r2SCAN meta-GGA run on MgAu8Zn2 (space group C2/m, no. 12) finished: CIELAB lightness L* = 87, CIE a* = 2, CIELAB b* = 10, CIELAB chroma C* = 10
r2SCAN meta-GGA run on BaYCuS3 (space group P21/m) finished: single-crystal elastic constant C46 = -0.4 GPa
r2SCAN meta-GGA run on La4Zn2O (space group I4/mmm, no. 139) finished: rigidity modulus = 22.4 GPa, elastic modulus = 59.5 GPa, Poisson ratio (ν) = 0.33, crystal density = 6.18 g/cm3, bulk modulus = 57.8 GPa, universal anisotropy factor A_U = 0.88
HSE06 hybrid DFT run on rhombohedral tetraaluminium tricarbide finished: computed VBM–CBM gap = 2.2 eV; vs experiment: band gap 2.3 eV (single crystal, optical absorption)
r2SCAN meta-GGA run on Sc2P (space group P4/nmm) finished: logarithmic volume derivative of the magnetic moment = 2.16, bulk modulus = 96.4 GPa
r2SCAN meta-GGA run on Mg2Co3CrS8 (space group R-3m, no. 166), at 600 K finished: cubic anharmonic force as a percentage of the harmonic force at classical thermal displacements = 21, percent of heat-carrying phonon scattering due to four-phonon processes = 7, tunnelling contribution as a percentage of thermal conductivity = 4
r²SCAN+U shifted to the HSE06 gap run on LiSr4Mo3O12 (space group Im-3m, no. 229) finished: α_dir(589 nm) = 0.00 per μm, limiting efficiency of a 0.5-micrometre-thick solar cell based on the direct absorption spectrum = 8.6 %
HSE06+D3 run on 1T-PtS2 (space group P-3m1), +2.25% shear strain between [1-100] and [0001] finished: computed VBM–CBM gap = 1.3 eV; vs experiment: unstrained PtS2 (P-3m1): band gap 0.95 eV (layer-type structure)
r2SCAN meta-GGA run on Y4PSe3 (space group I4/mmm, no. 139) finished: Drude plasma frequency = 4.97 eV, rms Fermi velocity ⟨v_F²⟩^(1/2) = 7.84 ×10⁵ m/s, ρ_0λ product = 16.5 ×10⁻¹⁶ Ω m², smallest intraband plasma frequency = 3.14 eV, largest intraband plasma frequency = 5.67 eV, ρλ product along the best axis = 12.9 ×10⁻¹⁶ Ω m²
r2SCAN meta-GGA run on YSc4Ru5 (space group P4/mmm, no. 123) finished: enthalpy of formation = -0.5 eV/atom
r2SCAN meta-GGA run on a-ZnO-In2O3-HfO2-GeO2 (20.9 mol% HfO2, 16.3 mol% In2O3 and 16.3 mol% GeO2, balance ZnO) (remark: a learned potential made the glass) finished: static relative permittivity ε_r = 15.124
r2SCAN meta-GGA run on CaCu3S3 (space group R-3, no. 148) finished: absorptive part of the interband relative permittivity at 0.5 eV = 20, absorptive part of the interband relative permittivity at 0.75 eV = 6.5, absorptive part of the interband relative permittivity at 1 eV = 2.5, absorptive part of the interband relative permittivity at 1.25 eV = 0.34, absorptive part of the interband relative permittivity at 1.5 eV = 0.15, absorptive part of the interband relative permittivity at 2 eV = 1.1
r2SCAN meta-GGA run on Sr3B6O11F2 (space group P21, no. 4) finished: m_e* = 0.63 mₑ
HSE06 hybrid DFT run on Fe2GeO5 (space group P-1, no. 2) finished: computed VBM–CBM gap = 3.0 eV
r2SCAN meta-GGA run on CuRhSe4 (space group C2/m, no. 12) finished: absorptive part of the interband relative permittivity at 0.5 eV = 23, absorptive part of the interband relative permittivity at 0.75 eV = 44, absorptive part of the interband relative permittivity at 1 eV = 43, absorptive part of the interband relative permittivity at 1.25 eV = 43, absorptive part of the interband relative permittivity at 1.5 eV = 33, absorptive part of the interband relative permittivity at 2 eV = 24
r²SCAN shifted to the HSE06 gap run on rubidium metavanadate (space group Pbcm, no. 57) finished: a-axis refractive index at 589 nm = 1.93, index of refraction along b at a wavelength of 589 nm = 1.93, refractive index along the c axis at 589 nm = 1.79